Simulation summary

magnesium sulfide (MgS) in P4_2/mnm, no. 136 was studied in r2SCAN shifted to the HSE06 gap, where its static refractive index n(0) equals 1.93, its clamped-ion dielectric permittivity ε(∞) equals 3.73, its refractive index n (λ = 589 nm) equals 1.98, its double refraction at long wavelengths equals 0.001, its birefringence Δn at 589 nm equals 0.002 and its νd equals 25. In experiments on MgS (B1, Fm-3m), the refractive index is 2.271 (at 589 nm). In experiments on MgS (rock-salt, Fm-3m), the electronic permittivity is 5.11. TlIn3S3 in Pnnm, no. 58 (temperature: 300) was studied in r2SCAN+rVV10, where its isotope-pure κph at room temperature, averaged over directions (BTE, r2SCAN) equals 1.12 W/m·K, its fractional four-phonon contribution to the inverse lifetime of heat-carrying phonons at room temperature from Boltzmann transport theory at the r2SCAN level equals 12.0 % and its Λ50 at room temperature (phonon BTE, r2SCAN) equals 21.8 nm. N on Te's site in Ag2InGaTe4 in I-4 was studied in r2SCAN+rVV10 with HSE06 band edges, where its charge-state transition level (−/0) referenced to the VBM equals 0.04 eV and its charge-state transition level (−/0) under the CBM equals 1.09 eV. A (010) surface slab of FrLi2As (about 14 Å thick, orientation given in the ordered crystal's axes, with indium in place of the outermost lithium) was studied in DFT-HSE06, where its electron affinity (EA) equals 2.98 eV. manganese thiogallate (MnGa2S4) in P-42m, no. 111 was studied in DFT-r2SCAN, where its rms displacement of Mn along c at 298 K equals 0.095 Å, its rms vibrational amplitude of manganese in a direction perpendicular to c at 298 K equals 0.115 Å, its rms displacement of Ga along c at 298 K equals 0.106 Å, its rms vibrational amplitude of gallium in a direction perpendicular to c at 298 K equals 0.095 Å, its rms displacement of S along c at 298 K equals 0.102 Å and its rms vibrational amplitude of sulfur in a direction perpendicular to c at 298 K equals 0.101 Å. V9CoAl2 in P-3c1 was studied in DFT-r2SCAN, where its calculated density equals 5.99 g cm⁻³, its formation energy ΔEcp relative to the most competing phases equals 83 meV/atom, its atomization energy per atom equals 4.65 eV atom⁻¹ and its electronic DOS g(EF) equals 1.26 per eV per atom. Within r2SCAN with spin–orbit coupling, electrons in Ag3VSe2S2 in Cmm2 (remark: The undoped crystal's own electrons and holes change the coefficient by 10 μV/K or more up to 10¹⁸ per cm³ at 600 K and up to 10²⁰ at 900 K, and the second set's often at heavier doping and lower temperature too. Those values, of which some even have their sign reversed, hang on the gap, and on giving electrons and holes the same relaxation time. r2SCAN usually makes a gap too narrow. HSE06 gives these bands a gap of 1.57 eV; The electrons are so heavy that they may hop rather than move in bands, which the calculation assumes) is found to have a 300 K Seebeck coefficient when doped to 1e+18 carriers per cubic centimeter of -825 uV/K, a 300 K Seebeck coefficient when doped to 1e+19 carriers per cubic centimeter of -627 uV/K, a 300 K Seebeck coefficient when doped to 1e+20 carriers per cubic centimeter of -429 uV/K and a 300 K Seebeck coefficient when doped to 1e+21 carriers per cubic centimeter of -233 uV/K. Within DFT-r2SCAN, BaMg2Zn in R3m, no. 160 is found to have a Ba 5d partial density of states at the Fermi level per eV per Ba atom of 1.18 and a Zn 3d partial density of states at the Fermi level per eV per Zn atom of 0.004. Within r2SCAN+rVV10, C16H26O2S2 in P-1, no. 2 is found to have a mh* (18° from b*) of 7.2 m₀, a valence-band hole effective mass at an angle of 17° to c of 20 m₀ and a valence-band hole effective mass at an angle of 3° to the reciprocal axis a* of 36 m₀. Y2Cu3Zn5 in P-4m2 was studied in DFT-r2SCAN, where its interband contribution to ε2 at 0.5 eV equals 117, its interband contribution to ε2 at 0.75 eV equals 68, its interband contribution to ε2 at 1 eV equals 34, its interband contribution to ε2 at 1.25 eV equals 20, its interband contribution to ε2 at 1.5 eV equals 13 and its interband contribution to ε2 at 2 eV equals 7.4. Within DFT-r2SCAN, M-type gadolinium tantalate is found to have a me* (DOS) of 3.2 m₀, an effective density of states for electrons at room temperature of 1.5e+20 cm⁻³, a separation between the lowest conduction band and the next one of the same spin of 0.04 eV, a hole effective mass of 2.3 m₀, a hole density-of-states effective mass of 2.8 m₀ and a valence-band effective DOS at room temperature of 1.2e+20 cm⁻³. Within r2SCAN+D3(BJ), SrZnO2 in Pnma (at 4 GPa) is found to have a computed band gap of 2.92 eV. When SrZnO2 (Pnma) is measured, the band gap is 3.95 eV (nanostructure, optical absorption edge). CaAl2O(BO3)2 in R32, no. 155 was studied in DFT-r2SCAN, where its average Bader charge of Ca equals 1.66 e, its average Bader charge of Al equals 2.58 e, its average Bader charge of B equals 2.43 e and its average Bader charge of O equals -1.67 e. Cu2InMnSe4 in I-42m was studied in PET-OMat-S (machine-learned potential), where its minimum optical phonon frequency ω_min at the Γ point (imaginary modes negative) equals 59.84 cm⁻¹. Within DFT-r2SCAN, Ca2ZnGa7 in P-4m2 is found to have an average Bader charge of Ca of 1.40 e, an average Bader charge of Zn of -0.13 e and an average Bader charge of Ga of -0.38 e. Within DFT-r2SCAN, LiInSnO4 in Imma, no. 74 is found to have an average Bader charge of Li of 0.92 e, an average Bader charge of In of 1.92 e, an average Bader charge of Sn of 2.49 e and an average Bader charge of O of -1.33 e. NaCdSb in Pnma, no. 62 was studied in HSE06 with spin–orbit coupling, where its intrinsic σ/τ at room temperature equals 0.00028 ×10¹⁸ per Ω m s, its intrinsic σ/τ at 600 K equals 0.061 ×10¹⁸ per Ω m s and its intrinsic σ/τ at 900 K equals 0.49 ×10¹⁸ per Ω m s. Y10Ta4O25 in Pm, no. 6 was studied in DFT-r2SCAN, where its me* (DOS) equals 1.1 m₀, its effective density of states for electrons at room temperature equals 2.8e+19 cm⁻³, its gap to the next-higher conduction band equals 0.05 eV, its hole effective mass equals 6.4 m₀, its hole density-of-states effective mass equals 3.3 m₀ and its valence-band effective DOS at room temperature equals 1.5e+20 cm⁻³. Within DFT-r2SCAN, Ti2Fe3Si in P6_3/mmc, no. 194 is found to have an electric field gradient (EFG) Vzz at titanium nuclei of -1.32 ×10²¹ V/m², a Ti-site field-gradient asymmetry parameter of 0.00, a magnitude of the Ti quadrupole coupling constant of 7.91 MHz, a highest-frequency Ti NQR line of 1.69 MHz, an electric field gradient (EFG) Vzz at iron nuclei of -5.13 ×10²¹ V/m² and a Fe-site field-gradient asymmetry parameter of 0.11. BaRhPdSn2 in P4/nmm was studied in DFT-r2SCAN, where its incompressibility equals 79 GPa. Li6CuB4O10 in P-1, no. 2 was studied in DFT-r2SCAN, where its elastic stiffness constant C45 equals -14.8 GPa, its elastic stiffness constant C46 equals 2.6 GPa and its elastic stiffness constant C56 equals -2.6 GPa. An O self-interstitial in orthorhombic scandium molybdate (in the growth limit that most favours this defect) was studied in r2SCAN with HSE06 band edges, where its E_form (EF at midgap) equals 2.40 eV. Within DFT-r2SCAN, Mg2TaN3 in C2/m is found to have a computed largest Eg near the Fermi energy of 1.543 eV and a computed energy gap between occupied and unoccupied states of 1.543 eV. Within DFT-r2SCAN, Li2ScZn4 in I4/mmm, no. 139 is found to have a magnetization M of 0.00 μ_B/atom. Within DFT-PBEsol, LiAlTe2O8 in C2/m (remark: without LO-TO splitting) is found to have a highest-frequency Γ mode without LO–TO splitting of 844 cm⁻¹. ScInSn in Cmcm, no. 63 was studied in DFT-r2SCAN, where its Sc 3d partial density of states at the Fermi level per eV per Sc atom equals 0.91, its In 5s partial density of states at the Fermi level per eV per In atom equals 0.055, its In 5p partial density of states at the Fermi level per eV per In atom equals 0.30, its Sn 5s partial density of states at the Fermi level per eV per Sn atom equals 0.032 and its Sn 5p partial density of states at the Fermi level per eV per Sn atom equals 0.20. ZnBeTe2 in Cm, no. 8 was studied in r2SCAN and r2SCAN+rVV10, where its highest linear electro-optical (Pockels) coefficient equals 1.95 pm/V, its maximum electro-optic figure of merit n³r equals 39.7 pm/V and its maximum electro-optic figure of merit n³r/ε (ε along the field) equals 4.22 pm/V. Within PET-OMAD-S+D3(BJ) (machine-learned potential), TlMgScI2Br4 in C2, no. 5 is found to have an incompressibility of 22 GPa. Te on the Mg site in Sr2MgTeO6 in C2/m, no. 12 (in the growth limit that most favours this defect) was studied in r2SCAN with HSE06 band edges (remark: further charges may be stable), where its E_form (EF at midgap) equals 2.09 eV. CsTlUBr6 in P-31c, no. 163 was studied in r2SCAN+U, where its electric field gradient (EFG) Vzz at cesium nuclei equals 0.98 ×10²¹ V/m², its Cs-site field-gradient asymmetry parameter equals 0.00, its magnitude of the Cs quadrupole coupling constant equals 0.082 MHz, its highest-frequency Cs NQR line equals 0.017 MHz, its electric field gradient (EFG) Vzz at thallium nuclei equals 4.14 ×10²¹ V/m² and its Tl-site field-gradient asymmetry parameter equals 0.00. Al on Zr's site next to Ti on Hf's site in HfZrO4 in Pc (an ordered alloy) was studied in DFT-HSE06, where its charge-state transition level (−/0) referenced to the VBM equals 0.96 eV, its charge-state transition level (−/0) under the CBM equals 4.62 eV, its charge-state transition level (2−/−) referenced to the VBM equals 3.95 eV, its charge-state transition level (2−/−) under the CBM equals 1.63 eV, its charge-state transition level (3−/2−) referenced to the VBM equals 5.19 eV and its charge-state transition level (3−/2−) under the CBM equals 0.39 eV. Within DFT-HSE06, a Li self-interstitial in Li6NBr3 in Ibca, no. 73 is found to have a charge-state transition level (0/+) referenced to the VBM of 3.40 eV and a charge-state transition level (0/+) under the CBM of 0.08 eV.